{"compound": "NbZrCN", "space_group": "Pmma, no. 51", "method": "LAK", "computed band-gap energy [eV]": 0.0}
{"compound": "Mg2S3O", "space_group": "P21, no. 4", "method": "GGA-PBEsol", "computed band-gap energy [eV]": 1.6}
{"compound": "BaLaTcN4", "space_group": "P21/m", "method": "HSE", "computed band-gap energy [eV]": 2.8}
{"compound": "cadmium diphosphide", "space_group": "I4122, no. 98", "method": "DFT-LDA", "computed band-gap energy [eV]": 0.7, "experiment": "CdP2 (phase not stated): band gap = 2.02 eV"}
{"compound": "In2Ra3O5Cl2", "space_group": "I4/mmm, no. 139", "method": "r²SCAN", "computed band-gap energy [eV]": 1.8}
{"compound": "LaKO2", "space_group": "P63/mmc, no. 194", "method": "RS-DDH", "computed band-gap energy [eV]": 6.3}
{"compound": "Au2KCs3Br2", "space_group": "P4/mmm, no. 123", "method": "HSE", "computed band-gap energy [eV]": 0.5}
{"compound": "Rb2Te2", "space_group": "Pbam", "method": "HSE", "computed band-gap energy [eV]": 1.6}
{"compound": "NiPtMo4", "space_group": "Pm, no. 6", "system": "constrained to the Ru4PtNi lattice", "method": "r²SCAN", "computed band-gap energy [eV]": 0.0}
{"compound": "Ta3Nb2Au", "space_group": "Cmmm", "method": "DFT-LDA", "computed band-gap energy [eV]": 0.0}
{"compound": "GaY6Sb2", "space_group": "P-62m, no. 189", "method": "r²SCAN+rVV10", "computed band-gap energy [eV]": 0.0}
{"compound": "wurtzite boron arsenide", "method": "an optimally tuned hybrid with spin-orbit coupling", "computed band-gap energy [eV]": 1.8, "experiment": "BAs (zincblende, F-43m): band gap = 1.83 eV (single crystal, UV-Vis transmission)"}